First-principles data

1. FeSbO4 (Cmmm): r2SCAN+U magnetic moment 0.00 μB/atom
2. yttrium rhodium germanide Y3Rh4Ge13 (Pm-3n): DFT-r2SCAN formation energy -0.52 eV/atom
3. two-layer pseudowollastonite (CaSiO3) (C2/c), V_Ca center, site 4c at 0.25 0.25 0: r2SCAN with HSE06 band edges (remark: further charges may be stable) transition level above valence band (-1/-2) 2.33 eV, transition level below conduction band (-1/-2) 4.21 eV
4. Ga2SiSe (I-42d): DFT-r2SCAN gap slope with pressure 26.0 meV/GPa, calculated gap slope with log volume -1.66 eV, calculated least direct gap slope with log volume -5.95 eV, hydrostatic bulk modulus 63.9 GPa
5. chalcopyrite CdGeP2: DFT-r2SCAN lattice thermal conductivity along a at 300 K by the Boltzmann equation in r2SCAN 14.11 W/(m K), lattice thermal conductivity along b at 300 K by the Boltzmann equation in r2SCAN 14.11 W/(m K), lattice thermal conductivity along c at 300 K by the Boltzmann equation in r2SCAN 14.09 W/(m K), free path beyond which half of the heat is carried at 300 K by the Boltzmann equation in r2SCAN 336.9 nm, mean lattice thermal conductivity with one isotope of each element at 300 K by the Boltzmann equation in r2SCAN 14.60 W/(m K), share of the heat-carrying phonons' scattering that is by four-phonon collisions at 300 K by the Boltzmann equation in r2SCAN 11.0 % [experiment: thermal conductivity 11 W/(m K) (298 K), thermal conductivity 11 W/(m K) (300 K)]
6. CsZn2UCl8 (R-3): r2SCAN+U shifted to the HSE06 gap onset of direct absorption at 1 per μm 3.24 eV, calculated onset above band gap 0.01 eV, onset of direct absorption at 10 per μm 6.20 eV, direct absorption at 589 nm 0.00 per μm, efficiency of an ideal solar cell 0.5 μm thick by direct absorption 2.6 %
7. CaZn2Ti2O7 (Imm2), at 600 K: DFT-r2SCAN lattice thermal conductivity 3.1 W/(m K), isotopically pure lattice thermal conductivity 3.1 W/(m K), lattice thermal conductivity in 100 nm grains 2.8 W/(m K), lattice thermal diffusivity 0.95 mm²/s, isochoric heat capacity 3.26 MJ/(m³ K), heat capacity weighted anharmonic linewidth percent of frequency 5.9
8. ScZr2Au6 intermetallic (C2/m): DFT-r2SCAN states at the Fermi level per eV per atom of its element (Sc 3d) 0.46, states at the Fermi level per eV per atom of its element (Zr 4d) 0.77, states at the Fermi level per eV per atom of its element (Au 5d) 0.053